Reported measurements

By experiment, one obtains for GdH2 (β (fluorite), Fm-3m, 12 atoms per cell, 300 K) a unit cell volume of 149.1 Å³.
Measurements on PrHg (Pm-3m, Z = 1, diffraction) yield a unit cell volume of 54.83 Å³.
By experiment, one obtains for YCd2 (P-3m1, 3 atoms per cell, diffraction) a unit cell volume of 72.26 Å³.
By experiment, one obtains for TlBiS2 (R-3m, hexagonal axes, 12 atoms per cell, x-ray diffraction) a unit cell volume of 318.8 Å³.
By experiment, one obtains for FeSb6Pb4S14 (P21/c, Z = 2, diffraction) a unit cell volume of 1207 Å³.
By experiment, one obtains for NaF (Fm-3m, Z = 4) a unit cell volume of 97.34 Å³.
Measurements on ErHg (CsCl type, Pm-3m, 2 atoms per cell, 298 K) yield a unit cell volume of 48.43 Å³.
Measurements on KMgPH12O10 (Pmn21, 50 atoms per cell, diffraction) yield a unit cell volume of 473.4 Å³.
By experiment, one obtains for GdCo2 (MgCu2 type, Fd-3m, 24 atoms per cell) a unit cell volume of 382 Å³.
By experiment, one obtains for DyRh2Ge2 (CeAl2Ga2 type, I4/mmm, Z = 2) a unit cell volume of 172.7 Å³.
Measurements on TbOBr (P4/nmm, 6 atoms per cell) yield a unit cell volume of 124.4 Å³.
By experiment, one obtains for La2O3 (hexagonal, P-3m1, Z = 1) a unit cell volume of 82.3 Å³.
Measurements on K2RuCl6 (Fm-3m, 36 atoms per cell) yield a unit cell volume of 923.4 Å³.
By experiment, one obtains for NiH12N2O12 (P-1, 54 atoms per cell, diffraction) a unit cell volume of 479.5 Å³.
By experiment, one obtains for C10H16O10Zn (P-1, 37 atoms per cell, 293 K, diffraction) a unit cell volume of 333.3 Å³.
By experiment, one obtains for ZnCO3 (smithsonite, R-3c, hexagonal axes, Z = 6) a unit cell volume of 282.1 Å³.
By experiment, one obtains for GaCo (Pm-3m, Z = 1, diffraction) a unit cell volume of 23.84 Å³.
Measurements on EuGePt (P213, 12 atoms per cell, diffraction) yield a unit cell volume of 280.5 Å³.
By experiment, one obtains for TaB2 (P6/mmm, 3 atoms per cell, diffraction) a unit cell volume of 26.44 Å³.
By experiment, one obtains for BaTaS3 (P63/mmc, 10 atoms per cell, X-ray diffraction) a unit cell volume of 233.1 Å³.
Measurements on TbOCl (tetragonal, P4/nmm, 6 atoms per cell) yield a unit cell volume of 102.5 Å³.
By experiment, one obtains for Ca2MnAlO5 (Ima2, Z = 4, diffraction) a unit cell volume of 427.3 Å³.
Measurements on C9H6LuO7 (P-1, Z = 2, 295 K, diffraction) yield a unit cell volume of 494.2 Å³.
Measurements on Cu3SnS4 (tetragonal, I-42m, Z = 2) yield a unit cell volume of 312.9 Å³.
Measurements on Al (Fm-3m, 4 atoms per cell, 99.5% purity) yield a unit cell volume of 66.41 Å³.
Measurements on LiGe2N3 (Cmc21, 24 atoms per cell, 293 K, powder XRD) yield a unit cell volume of 266.3 Å³.
By experiment, one obtains for TlAuCl4 (C2/c, Z = 4, diffraction) a unit cell volume of 678.1 Å³.
Measurements on BaTb2Te4 (Pnma, 28 atoms per cell, single crystal, 153 K, single-crystal X-ray diffraction) yield a unit cell volume of 986.2 Å³.
Measurements on CdGa2Se4 (defect chalcopyrite, I-4, Z = 2, 298 K) yield a unit cell volume of 353.9 Å³.
By experiment, one obtains for Cr5B3 (I4/mcm, Z = 4, diffraction) a unit cell volume of 293.8 Å³.
By experiment, one obtains for AgCN6H3 (C2/c, 88 atoms per cell, 233 K, diffraction) a unit cell volume of 967.4 Å³.
Measurements on SrGa12O19 (magnetoplumbite, P63/mmc, 64 atoms per cell) yield a unit cell volume of 663 Å³.